First-principles data

DFT (PBEsol) predicts that MgCaO2 (R-3m) has an elastic Debye temperature of 728.9 K.
DFT (PBEsol) gives NiAs-type BiPt an elastic Debye temperature of 177.5 K. Experiment gives it a Debye temperature of 158 K (from the low-temperature heat capacity, on a single crystal).
PET-OMAD-S (machine-learned potential) gives ordered Hf0.25Ti0.75B2 (P6/mmm, hexagonal) an elastic Debye temperature of 949.1 K.
DFT (PBEsol) predicts that AgAl2Ti (P4/mmm, tetragonal) has an elastic Debye temperature of 454.6 K.
DFT (PBEsol) gives C2GeW (R3m, rhombohedral) an elastic Debye temperature of 448.4 K.
PET-OMAD-S (machine-learned potential) predicts that MgSe (Cmc2_1, orthorhombic) has an elastic Debye temperature of 210.5 K.
DFT (r2SCAN) gives rock-salt NbC (Fm-3m) an elastic Debye temperature of 769.0 K. In experiments on it, the Debye temperature is 761 K (calorimetric, per gram-atom basis, average or preferred value, low-temperature heat capacity).
DFT (PBEsol) gives Br4Cl2LaSc (Pm, monoclinic) an elastic Debye temperature of 155.3 K.